Crystal; Symmetry; System; Functional; Remark; Result; experimental value
YTeI; Pmmn; -; r2SCAN+rVV10; -; "hole density of states mass 1.2 m_e; effective density of valence states at 300 K 3.3e+19 per cm³; distance to the next valence band 0.15 eV"; -
Ag5Zn4Sn; P4/mmm; -; DFT-r2SCAN; -; "interband ε2 (3 eV) 7.8; interband ε2 (5 eV) 3.2"; -
Lu2Ti2O7; C2/m, monoclinic; -; DFT-r2SCAN; -; "nearest neighbours (Ti–O) 1.82 Å; nearest neighbours (Lu–O) 2.16 Å"; -
B1 CdO; -; -; DFT-HSE06; -; volume 13.2 Å³/atom; volume = 12.95 Å³/atom (diffraction)
amorphous Ni0.6Hf0.31Ta0.09; -; -; DFT-r2SCAN; "a learned potential made the glass; some cells are partly ordered; this method failed its lab check"; "total thermal conductivity at 300 K 4.69 W/(m K); electronic thermal conductivity at 300 K 4.20 W/(m K); vibrational thermal conductivity at 300 K 0.50 W/(m K)"; -
Ce5P4S; Immm; -; PBEsol+U+SOC; -; net magnetic moment 0.18 μB/atom; -
RhPtZn; Cm, monoclinic; -; DFT-r2SCAN; -; "states at Fermi level with spin-orbit coupling 0.53 per eV per atom; cohesive energy with spin-orbit coupling 4.29 eV/atom"; -
FePd5Au2; I4/mmm, tetragonal; chromium-on-iron substitution (CrFe), sublattice concentration 1/4; DFT-r2SCAN; doubtful; net spin moment of the cell 0.175 μB; -
P63/mmc Mo2GaC(0001) on P21/m ZrS3(001); -; -; r2SCAN+rVV10; -; "shortest distance across 2.34 Å; interface dipole 0.14 eV"; -
Ba3Mo2O9; R-3c, rhombohedral; -; DFT-r2SCAN; -; bulk modulus 77 GPa; -
C15H15NSe2; P-1, triclinic; hydrogen vacancy (VH), 2i site, fractional coordinates 0.05, 0.47, 0.38, in equilibrium with the competing phases the host would decompose into; r2SCAN+rVV10 with HSE06 band edges; -; "formation energy with Fermi level at valence band top (charge +1) 1.02 eV; formation energy with Fermi level at valence band top (charge 0) 1.47 eV; formation energy with Fermi level at valence band top (charge -1) 4.39 eV"; -
BaYMg17; R3m, rhombohedral; -; DFT-r2SCAN; -; "elastic constant (C11) 72.3 GPa; elastic constant (C12) 20.8 GPa; elastic constant (C13) 16.4 GPa; elastic constant (C33) 78.0 GPa; elastic constant (C44) 24.2 GPa; elastic constant (C14) -1.7 GPa"; -
cubic LaMg(110) on top of antifluorite Rh2P(110); -; -; r2SCAN+rVV10; -; "work of separation 3.64 J/m²; shortest distance across 2.83 Å; contact potential -1.51 eV"; -
Ca2CuAu6; P-3m1, trigonal; -; DFT-r2SCAN; -; "electrons per atom (filled shells, Cu 3d) 9.8; band centre from the Fermi level (filled shells, Cu 3d) -2.66 eV; electrons per atom (filled shells, Au 5d) 9.8; band centre from the Fermi level (filled shells, Au 5d) -4.66 eV"; -
HfTiMoZn; P4mm; -; DFT-r2SCAN; -; resistivity times mean free path along worst axis 15.0 ×10⁻¹⁶ Ω m²; -
PdPt2TeS5; Cm, monoclinic; -; SCAN+rVV10; -; energy of mixing from Pt3TeS5 and Pd3TeS5 in the Cm structure -5.287 meV/atom; -